* NiSe6Ta2 [C2/m, No. 12]: r2SCAN+rVV10 lightness in the CIE L*a*b* color space 67, CIELAB a* 0.00, b* 3, C* value in CIELAB color space 3
* braggite (PdPt3S4): r2SCAN shifted to the HSE06 gap theoretical onset–gap separation (E_onset − E_gap) 0.13 eV, E_onset (direct absorption, α = 10/μm) 2.01 eV, direct contribution to the absorption coefficient at 589 nm 18 per μm, maximum theoretical PV efficiency for a 0.5-micrometer-thick absorber (direct absorption only) 26.7 %
* CaN2Sr [C2/m, No. 12]: r2SCAN centroid of the phonon DOS 289 cm^-1, θ_D (from mean phonon frequency) 555 K, largest gap in the vibrational density of states (VDOS) 979 cm^-1, zero-point energy 53.8 meV per atom, specific heat c_v at 298 K 0.543 kJ/(kg K)
* dibarium titanate [P2_1/c, No. 14], gallium at the titanium position (Ga_{Ti}), 1 in 4: PBEsol total spin magnetic moment of the cell 1 μ_B, highest spin magnetic moment among all atomic sites 0.499 μ_B
* Bi2Pd9Zr [P4/mmm, No. 123]: r2SCAN imaginary dielectric function ε_2 (interband only) at 0.5 eV 44, imaginary dielectric function ε_2 (interband only) at 0.75 eV 47, imaginary dielectric function ε_2 (interband only) at 1 eV 37, imaginary dielectric function ε_2 (interband only) at 1.25 eV 31, imaginary dielectric function ε_2 (interband only) at 1.5 eV 28, imaginary dielectric function ε_2 (interband only) at 2 eV 32
* Al3CrGe2Sc3 [P-62m, No. 189]: r2SCAN Sc 3d partial density of states at the Fermi level per eV per Sc atom 0.40, Cr 3d partial density of states at the Fermi level per eV per Cr atom 0.49, Al 3p partial density of states at the Fermi level per eV per Al atom 0.12, Ge 4s partial density of states at the Fermi level per eV per Ge atom 0.013, Ge 4p partial density of states at the Fermi level per eV per Ge atom 0.096
* As3BiGa4 [Amm2, No. 38]: r2SCAN+rVV10 atomic volume 24.6 Å³/atom
* GaRuTi [I4mm, No. 107]: r2SCAN imaginary dielectric function ε_2 (interband only) at 0.5 eV 28, imaginary dielectric function ε_2 (interband only) at 0.75 eV 28, imaginary dielectric function ε_2 (interband only) at 1 eV 17, imaginary dielectric function ε_2 (interband only) at 1.25 eV 15, imaginary dielectric function ε_2 (interband only) at 1.5 eV 21, imaginary dielectric function ε_2 (interband only) at 2 eV 19
* BeS4Zn3 [P-43m, No. 215]: r2SCAN (remark: signs depend on the cell's orientation) r41 -1.21 pm/V
* Ag4Mg2ScY [R-3m, No. 166]: r2SCAN Y 4d partial density of states at the Fermi level per eV per Y atom 1.34, Sc 3d partial density of states at the Fermi level per eV per Sc atom 1.62, Ag 4d partial density of states at the Fermi level per eV per Ag atom 0.055
* brownmillerite In2O5Sr2 [Ima2, No. 46]: DD-RSH-CAM with spin-orbit coupling theoretical DD-RSH-CAM E_g(min. direct) − E_g(fundamental) 0.00 eV
* Cu2NiSiSe4 [Fmm2]: r2SCAN magnetic moment per atom 0.00 Bohr magnetons per atom
* CuGa5Te8 [C2, No. 5], antimony at the tellurium position (Sb_{Te}) (site 1 of 4), 1 in 24: LDA (remark: doubtful: it includes the strain energy of another functional's geometry) substitution energy E_sub 0.55 eV
* zabuyelite (Li2CO3) [C2/c]: BLYP ΔH_f -2.00 eV per atom; vs experiment: formation enthalpy = -1200 kJ/mol, or -2.1 eV/atom (thermochemical compilation)
* Hf3Rh4Zr [R-3m, No. 166]: r2SCAN hafnium 5d occupation number per atom 2.8, band center ε_5d − E_F of occupied Hf states -3.21 eV, zirconium 4d occupation number per atom 2.9, band center ε_4d − E_F of occupied Zr states -2.50 eV, rhodium 4d occupation number per atom 8.3, band center ε_4d − E_F of occupied Rh states -3.29 eV
* BiSrZr [P4/nmm, No. 129]: r2SCAN+rVV10 main component V_zz of the EFG tensor at Sr -2.34 ×10²¹ V/m², EFG asymmetry (Sr) 0.00, absolute value of the nuclear quadrupole coupling constant of strontium 17.2 MHz, highest nuclear quadrupole resonance frequency of strontium 2.87 MHz, main component V_zz of the EFG tensor at Zr 3.80 ×10²¹ V/m², EFG asymmetry (Zr) 0.04
* AlBaGaTe4 [P4/nbm, No. 125], tellurium vacancy (V_{Te}): r2SCAN+rVV10 with HSE06 band edges (remark: further charges may be stable) N_unpaired (q = +2) 0.00, N_unpaired (q = +1) 1, N_unpaired (q = 0) 0.00
* Cl4NaV [C2/c, No. 15]: r2SCAN+U+rVV10 electron effective mass at 7° from the a axis 2.7 m_0, b-axis electron effective mass 12 m_0, conduction-band effective mass at 7° from the normal to the (001) plane 16 m_0
* 2H-gallium(III) arsenide: r2SCAN atomic volume 22.7 Å³/atom; vs experiment: GaAs (F-43m): volume = 22.59 Å³/atom (diffraction)
* CaO4Ti2 [Cmcm, No. 63]: r2SCAN unit-cell parameter a 3.081 Å, unit-cell edge length b 9.725 Å, unit-cell parameter c 10.05 Å, calculated density 4.406 g/cm3, mean nearest-neighbour (NN) spacing 2.048 Å, shortest Ti–X distance (X in the first shell) 1.966 Å; vs experiment: a = 3.136, b = 9.727, c = 9.976 Å (diffraction, on the paper's own axes)
* C2Nb4PZn [P-6m2, No. 187]: r2SCAN atomic volume 14.1 Å³/atom
* KBOC [R3m, No. 160]: PBEsol theoretical energy gap 5.36 eV
* AsMnMo [P-43m, No. 215]: PET-OMat-S (machine-learned potential) atomic volume 15.7 Å³/atom
* PdRb2Te2 [Immm, No. 71]: r2SCAN+rVV10 magnetic moment per atom 0.00 Bohr magnetons per atom
* low-temperature monoclinic barium bismuth oxide [P2_1/c, No. 14], electrons in the conduction band: r2SCAN + spin-orbit coupling (remark: The undoped crystal's own electrons and holes change the coefficient by 10 μV/K or more up to 10¹⁸ per cm³ at 300 K, up to 10¹⁹ at 600 K and up to 10²⁰ at 900 K, and the second set's often at heavier doping and lower temperature too. Those values hang on the gap, and on giving electrons and holes the same relaxation time. r2SCAN usually makes a gap too narrow. HSE06 gives these bands a gap of 0.60 eV) max. power factor/τ (Seebeck magnitude ≥ 100 μV/K, T = 300 K) 4.6 ×10¹⁰ W/(m K² s), max. power factor/τ (Seebeck magnitude ≥ 100 μV/K, T = 600 K) 21 ×10¹⁰ W/(m K² s)
* MnRh5Al4 [P4/mmm]: r2SCAN distance between the nearest rhodium and aluminum atoms 2.53 Å, distance between the nearest manganese and rhodium atoms 2.65 Å
* cubic ZnSe (100) with a cubic AlAs (100) overlayer, fit 2: r2SCAN+rVV10 with HSE06 band edges ΔE_v (AlAs relative to ZnSe) 0.12 eV; vs experiment: the interface of AlAs with ZnSe: valence band offset = 0.2 eV (in size, (001) face, Se-rich interface)
* SiSn [Imm2, No. 44], at 2 GPa: LC-ωPBE theoretical energy gap 4.33 eV
* NiRhSc3 [P2_1/m, No. 11]: r2SCAN ρλ product along the least favorable axis 41.7 ×10⁻¹⁶ Ω m²
* CdHg4SSe4 [I-4m2, No. 119]: PET-OMat-S (machine-learned potential) ΔH_f -0.26 eV per atom
* Se6Tl3UY2 [C2/m, No. 12]: r2SCAN+rVV10 theoretical min. direct gap 0.78 eV, theoretical E_g (with SOC) 0.70 eV
* CaCe3O16V4 [P-4m2, No. 115]: r2SCAN+U magnetic moment per atom 0.08 Bohr magnetons per atom